According to r²SCAN0, ZrGeO4 [I41/a] has a theoretical bandgap of 7.12 eV.
At the r²SCAN+rVV10 level, BaSrMg₂Si₂ [P4mm, No. 99] shows a theoretical bandgap of 0.00 eV.
At the r²SCAN+U level, Na₅V₃Cl₁₂ [P6̄2m, No. 189] shows a theoretical bandgap of 0.00 eV.
At the r2SCAN level, Y₄InSnC₂(112̄0) [P6̄m2, No. 187] (7.1 Å film) shows a theoretical bandgap of 0.00 eV.
According to HSE06, Cu₂Au₈Zn₃ [Cmmm, No. 65] has a theoretical bandgap of 0.00 eV.
At the HSE06 level, Pd₄CuSn(010) [C2/m, No. 12] (8.6 Å film) shows a theoretical bandgap of 0.00 eV.
According to HSE06+D3, PtRuP₈F₂₄ [C2, No. 5] has a theoretical bandgap of 3.08 eV.
At the r²SCAN+rVV10 level, RbNaRhCl₆ [P312, No. 149] shows a theoretical bandgap of 0.07 eV.
According to r2SCAN, MoSi2-type Ti₂Pd(101) (8.8 Å film) has a theoretical bandgap of 0.00 eV.
According to HSE06, B₃P₂Sb [P3m1, No. 156] (+0.75% biaxial strain in the (0001) plane) has a theoretical bandgap of 0.93 eV.
According to HSE06, C₁₈H₁₃NO [C2/c, No. 15] has a theoretical bandgap of 3.32 eV.
At the HSE06 level, Ca₄ZrTi₃Si₄O₂₀ [P1̄, No. 2] shows a theoretical bandgap of 4.85 eV.
At the LAK level, scheelite-type CaMoO₄ shows a theoretical bandgap of 3.86 eV. Experimentally, it has a band gap of 4.76 eV (single crystal, optical absorption edge).
At the HSE06 level, Pb₁₂Ti₁₁TcO₃₅F [P1, No. 1] shows a theoretical bandgap of 2.71 eV.
According to PBEsol, Mg6MnO8 [Fm-3m] (-1% uniaxial strain along [001]) has a theoretical bandgap of 2.19 eV.
At the optB86b-vdW level, PuOs₂Sn₂ [I4/mmm, No. 139] shows a theoretical bandgap of 0.00 eV.
At the r2SCAN level, BaSr₅Au₆ [Cmmm, No. 65] shows a theoretical bandgap of 0.00 eV.
According to rev-vdW-DF2, Pt2TlBi [P-6m2] has a theoretical bandgap of 0.00 eV.
According to HISS, Cs₂BaI₄(010) [C2/m, No. 12] (5.1 Å film) has a theoretical bandgap of 5.26 eV.
At the PBEsol+DMFT level, Ru(101̄1) (4.1 Å film) shows a theoretical bandgap of 0.00 eV. Experimentally, bulk Ru (P63/mmc) has a band gap of 0 eV (a metal, no gap).
According to PBEsol+DMFT, CrPd₄(110) [I4/m, No. 87] (8.6 Å film) (remark: not the ground state) has a theoretical bandgap of 0.00 eV.
At the RS-DDH level, Na₂ZnBr₂I₂ [P1, No. 1] (on the lattice of Ag2ZnBr2I2) shows a theoretical bandgap of 5.31 eV.
According to r²SCAN0, Ag₆Si₂O₇ [P2/c, No. 13] (+3% uniaxial strain along [010], other dimensions held) has a theoretical bandgap of 2.45 eV.
At the HSEsol+SOC level, Ba₃SrCaO₅ [Cm, No. 8] shows a theoretical bandgap of 3.48 eV.